compound, symmetry, system, measured, functional, result
Au5In3, "Cmcm, orthorhombic", -, -, r2SCAN meta-GGA, energy above the convex hull 32 meV/atom; cohesive energy 3.22 eV per atom; total density of states (TDOS) at EF 0.27 per eV per atom; bare electronic specific heat coefficient γ 5.12 mJ/(mol K²); volumetric mass density 13.53 g/cm^3; formation energy with SOC -0.176 eV per atom
Mg4W2O9, "C2/c, monoclinic", -, -, harmonic phonons in HSE06 (with PBEsol+U's Born charges), "phonon entropy at 298 K calculated with the HSE06 hybrid functional 252 J/(mol K); lattice heat capacity at 298 K from HSE06 harmonic phonons 278 J/(mol K); ω_upper/ω_lower of the lowest phonon gap (HSE06, 1 if none) 1.01; HSE06 highest zone-center phonon frequency without the non-analytical correction 847 1/cm; frequency of the most unstable phonon mode in HSE06 (negative, or 0 if all modes are stable) 0 1/cm; minimum Γ-point optical mode frequency with the HSE06 hybrid functional (imaginary modes negative) 71 1/cm"
La3ZnAl, Cmcm, -, -, r2SCAN meta-GGA, energy above the convex hull 43 meV/atom; cohesive energy 3.66 eV per atom; total density of states (TDOS) at EF 0.68 per eV per atom; bare electronic specific heat coefficient γ 8.00 mJ/(mol K²); volumetric mass density 5.76 g/cm^3
Ni2In-type Zr2Al, -, -, Zr2Al (phase not stated): density 5.654 g/cm³ (X-ray density), r2SCAN meta-GGA, energy above the convex hull 11 meV/atom; cohesive energy 5.38 eV per atom; total density of states (TDOS) at EF 0.84 per eV per atom; bare electronic specific heat coefficient γ 5.97 mJ/(mol K²); volumetric mass density 5.64 g/cm^3
HgBeS2, "I-42d, tetragonal", -, -, "r2SCAN+rVV10, harmonic, at constant volume", isochoric heat capacity at 298 K from r2SCAN harmonic lattice dynamics 84.0 J/(mol K)
CsCl-type FeV, -, -3% biaxial strain in the (001) plane, -, PBEsol+DMFT, electronic specific heat coefficient Cel/T 21.34 mJ/(mol K²)
Zr2Co2Ni, "Immm, orthorhombic", -, -, r2SCAN meta-GGA, energy above the convex hull 126 meV/atom; cohesive energy 5.31 eV per atom; total density of states (TDOS) at EF 0.93 per eV per atom; bare electronic specific heat coefficient γ 10.95 mJ/(mol K²); volumetric mass density 7.90 g/cm^3
Ti6Sb2O, "C2/m, monoclinic", -, -, PBEsol+DMFT, electronic specific heat coefficient Cel/T 28.530 mJ/(mol K²)
Si5O(PO4)6, "R-3, rhombohedral", -, -, r2SCAN meta-GGA, vibrational contribution to the entropy at 50 K 14 J/(mol K); vibrational contribution to the entropy at 100 K 76 J/(mol K); vibrational contribution to the entropy at 200 K 248 J/(mol K); vibrational contribution to the entropy at 298 K 425 J/(mol K); vibrational contribution to the entropy at 600 K 868 J/(mol K); vibrational contribution to the entropy at 1000 K 1274 J/(mol K)
Ba2GeIr3O12, "R-3m, rhombohedral", -, -, r2SCAN meta-GGA, energy above the convex hull 74 meV/atom; cohesive energy 5.03 eV per atom; total density of states (TDOS) at EF 0.09 per eV per atom; bare electronic specific heat coefficient γ 4.0 mJ/(mol K²); volumetric mass density 7.62 g/cm^3; formation energy with SOC -1.521 eV per atom
PtRhTe2, "R3m, rhombohedral", -, -, r2SCAN+rVV10, energy above the convex hull 118 meV/atom; cohesive energy 4.51 eV per atom; total density of states (TDOS) at EF 0.54 per eV per atom; bare electronic specific heat coefficient γ 5.08 mJ/(mol K²); volumetric mass density 10.21 g/cm^3; formation energy with SOC -0.251 eV per atom
Sc5GeTe4, I4/m, -, -, r2SCAN meta-GGA, energy above the convex hull 26 meV/atom; cohesive energy 4.58 eV per atom; total density of states (TDOS) at EF 0.64 per eV per atom; bare electronic specific heat coefficient γ 15.0 mJ/(mol K²); volumetric mass density 5.42 g/cm^3; formation energy with SOC -1.263 eV per atom
Ca3UTi4O12, "Pm, monoclinic", -, -, r2SCAN+U, energy above the convex hull 16 meV/atom; total density of states (TDOS) at EF 0.15 per eV per atom; bare electronic specific heat coefficient γ 7.2 mJ/(mol K²); volumetric mass density 5.38 g/cm^3; N(EF) with SOC 0.16 per eV per atom
RhAu, "P4/mmm, tetragonal", -, -, PBEsol+DMFT, electronic specific heat coefficient Cel/T 13.332 mJ/(mol K²)
SrRuN3, P2/m, -, -, r2SCAN meta-GGA, energy above the convex hull 60 meV/atom; cohesive energy 4.83 eV per atom; total density of states (TDOS) at EF 0.34 per eV per atom; bare electronic specific heat coefficient γ 3.95 mJ/(mol K²); volumetric mass density 5.24 g/cm^3
MoCr2Ga, "Ama2, orthorhombic", -, -, r2SCAN meta-GGA, energy above the convex hull 133 meV/atom; cohesive energy 3.84 eV per atom; total density of states (TDOS) at EF 0.47 per eV per atom; bare electronic specific heat coefficient γ 4.40 mJ/(mol K²); volumetric mass density 8.15 g/cm^3
Au2AgSb, "Pmmm, orthorhombic", -, -, r2SCAN meta-GGA, energy above the convex hull 71 meV/atom; cohesive energy 3.06 eV per atom; total density of states (TDOS) at EF 0.35 per eV per atom; bare electronic specific heat coefficient γ 3.32 mJ/(mol K²); volumetric mass density 12.56 g/cm^3; formation energy with SOC 0.012 eV per atom
Cs2MoI5Br, "I4mm, tetragonal", -, -, r2SCAN+U+rVV10, energy above the convex hull 51 meV/atom; total density of states (TDOS) at EF 0.37 per eV per atom; bare electronic specific heat coefficient γ 7.83 mJ/(mol K²); volumetric mass density 4.95 g/cm^3; formation energy with SOC -1.068 eV per atom
β-PdBi, -, -, "PdBi (α, P21): Sommerfeld coefficient 4 mJ/(mol K²) (single crystal); PdBi (sobolevskite, P63/mmc): density 11.88 g/cm³ (X-ray density)", r2SCAN meta-GGA, energy above the convex hull 42 meV/atom; cohesive energy 3.45 eV per atom; total density of states (TDOS) at EF 0.41 per eV per atom; bare electronic specific heat coefficient γ 1.92 mJ/(mol K²); volumetric mass density 12.21 g/cm^3; formation energy with SOC -0.190 eV per atom
PtSe, P42/mmc, -, -, "r2SCAN, harmonic, at constant volume", isochoric heat capacity at 298 K from r2SCAN harmonic lattice dynamics 46.6 J/(mol K)
Bi6VO12, R-3, -, -, r2SCAN meta-GGA, energy above the convex hull 103 meV/atom; cohesive energy 4.19 eV per atom; total density of states (TDOS) at EF 0.43 per eV per atom; bare electronic specific heat coefficient γ 19.4 mJ/(mol K²); volumetric mass density 8.90 g/cm^3; formation energy with SOC -1.280 eV per atom
Ag2SbAsSe4, "Imma, orthorhombic", -, -, r2SCAN meta-GGA, energy above the convex hull 61 meV/atom; cohesive energy 2.79 eV per atom; total density of states (TDOS) at EF 0.08 per eV per atom; bare electronic specific heat coefficient γ 1.60 mJ/(mol K²); volumetric mass density 6.67 g/cm^3; formation energy with SOC -0.131 eV per atom
La2NiGa6, "Fm-3m, cubic", -, -, PBEsol+DMFT, electronic specific heat coefficient Cel/T 5.661 mJ/(mol K²)
BaAg2GeSe3S, P1, -, -, r2SCAN+rVV10, vibrational contribution to the entropy at 50 K 68.0 J/(mol K); vibrational contribution to the entropy at 100 K 151.2 J/(mol K); vibrational contribution to the entropy at 200 K 265.6 J/(mol K); vibrational contribution to the entropy at 298 K 339.2 J/(mol K); vibrational contribution to the entropy at 600 K 475.2 J/(mol K); vibrational contribution to the entropy at 1000 K 576.8 J/(mol K)
C15 ZrV2, -, -, "Sommerfeld coefficient 49.5 mJ/(mol K²) (Laves phase), density 6.4 g/cm³", r2SCAN meta-GGA, energy above the convex hull 63 meV/atom; cohesive energy 4.95 eV per atom; total density of states (TDOS) at EF 1.42 per eV per atom; bare electronic specific heat coefficient γ 10.02 mJ/(mol K²); volumetric mass density 6.28 g/cm^3
Ca2Bi, "I4/mmm, tetragonal", -, volume 30.71 Å³/atom (diffraction), r2SCAN+rVV10, mean atomic volume Vat (T = 300 K) 33.13 A^3/atom; mass density at 300 K 4.83 g/cm^3; B_static 35 GPa; B(0 K) 34 GPa; B(300 K) 33 GPa; isobaric heat capacity at 300 K 74.4 J/(mol K)
Pd2RhAl3, "P-3m1, trigonal", -, -, PET-OMAD-S (machine-learned potential), average linear thermal expansion coefficient at 300 K 13.39 ppm/°C; Grüneisen coefficient at a temperature of 300 K 2.427; heat capacity at constant pressure (300 K) 141.66 J/(mol K); S_298.15 187.26 J/(mol K)
AlP, "Cmc21, orthorhombic", -, "AlP (F-43m): heat capacity 42.14 J/(mol K) (300 K, handbook value); AlP (zinc blende, F-43m): linear thermal expansion coefficient 4.5 10⁻⁶/K, standard entropy 47 J/(mol K) (298 K)", PET-OMAD-S (machine-learned potential), average linear thermal expansion coefficient at 300 K 2.156 ppm/°C; Grüneisen coefficient at a temperature of 300 K 0.317; heat capacity at constant pressure (300 K) 41.50 J/(mol K); S_298.15 44.00 J/(mol K)
Ba2Pd17, "R-3m, rhombohedral", -, -, r2SCAN meta-GGA, energy above the convex hull 23 meV/atom; cohesive energy 4.09 eV per atom; total density of states (TDOS) at EF 1.21 per eV per atom; bare electronic specific heat coefficient γ 54.1 mJ/(mol K²); volumetric mass density 10.32 g/cm^3
ScMoSnN, P63mc, -, -, PBEsol+DMFT, electronic specific heat coefficient Cel/T 3.284 mJ/(mol K²)
Ni4AgSn2Sb, "I4/mmm, tetragonal", -, -, PBEsol+DMFT, electronic specific heat coefficient Cel/T 13.832 mJ/(mol K²)
(001)-oriented Hf2CoNi6 surface, "C2/m, monoclinic", 5.9 Å film, -, PBEsol+DMFT, electronic specific heat coefficient Cel/T 52.092 mJ/(mol K²)